DFT results

| Crystal | Space group | System | Functional | Remark | Result | lab value |
|---|---|---|---|---|---|---|
| hexagonal lutetium scandium oxide | P6$_3$cm, hexagonal | - | r2SCAN | - | frequency ω of the strongest infrared-active mode 288 cm-1; intensity of the strongest IR band 812 km/mol; ΣI_IR 4568 km/mol; highest polar LO phonon frequency 709 cm-1 | - |
| CsNaNpI6 | P-31c | - | r2SCAN+U | - | unsigned quadrupole coupling constant (QCC) of Na 0.162 MHz; highest NQR transition frequency for Na 0.081 MHz; EFG V$_{zz}$ (I) 18.3 ×10²¹ V/m²; asymmetry parameter η of the I EFG tensor 0.42; unsigned quadrupole coupling constant (QCC) of I 304 MHz; highest NQR transition frequency for I 88.5 MHz | - |
| La4Mg7Ge6 | C2/m | - | r2SCAN | the magnetic order is undecided | magnetic moment 0.06 μB per atom | - |
| TbPO4 | I41/amd | - | BEEF-vdW | - | volume per atom 12.5 Å^3/atom | volume = 12.18 Å³/atom (diffraction) |
| La3CdAlS7 | P63 | - | r2SCAN | - | highest phonon frequency ω$_{max}$ 480 cm-1; highest Γ-point LO phonon wavenumber 480 cm-1; ⟨ω$_{ph}$⟩ 191 cm-1; Θ$_D$ from the first moment of the phonon DOS 367 K; maximum phonon gap 65 cm-1; ZPE 35.6 meV per atom | - |
| cubic MgZrIrIn | F$\bar{4}$3m, cubic | - | r2SCAN | - | specific heat at constant volume at 298 K 0.221 J/(g K) | - |
| tetragonal SrTiO3 | I4/mcm | - | r2SCAN+rVV10 | - | magnetic moment 0.00 μB per atom | - |
| trigonal GaSiO$_3$ | P$\bar{3}$1m, trigonal | - | ensemble Monte Carlo (on r2SCAN's valleys corrected by HSE06) | - | (v$_{peak}$ − v$_d$(2E_peak))/v$_{peak}$ for electrons 25 %; peak drift velocity v$_p$ of electrons 1.75 10⁷ cm/s; electric field to reach 90% of the maximum electron drift velocity 240 kV/cm; electron mobility parallel to the electric field (Monte Carlo) 210 cm2/V·s; field E$_{peak}$ of maximum electron drift velocity 410 kV/cm; average electron energy at 100 kV/cm 0.059 eV | - |
| cubic V$_6$GaAs | Pm$\bar{3}$, cubic | - | r2SCAN | - | slope of ln(magnetic moment) vs. ln(volume) -0.07; bulk modulus 193 GPa | - |
| monoclinic calcium pyrovanadate | C2/m, monoclinic | oxygen vacancy ($\mathrm{Vac_{O}}$), growth environment most conducive to this defect, lattice site 2c (0, 0, 0.5) | r2SCAN with HSE06 band edges | further charges may be stable | energy of formation for net charge +2 with the electron chemical potential at the VBM -5.59 eV; energy of formation for net charge +1 with the electron chemical potential at the VBM -2.18 eV; energy of formation for net charge 0 with the electron chemical potential at the VBM 2.13 eV | - |
| orthorhombic ScIr$_2$Si | Cmcm, orthorhombic | - | r2SCAN | - | wavelength of the reflectance dip 660 nm; reflectance at the dip 44 % | - |
| monoclinic MgPuO$_4$ | P2$_1$/c, monoclinic | - | HSE06 | - | calculated smallest direct band-gap energy E$_g$,dir 2.20 eV | - |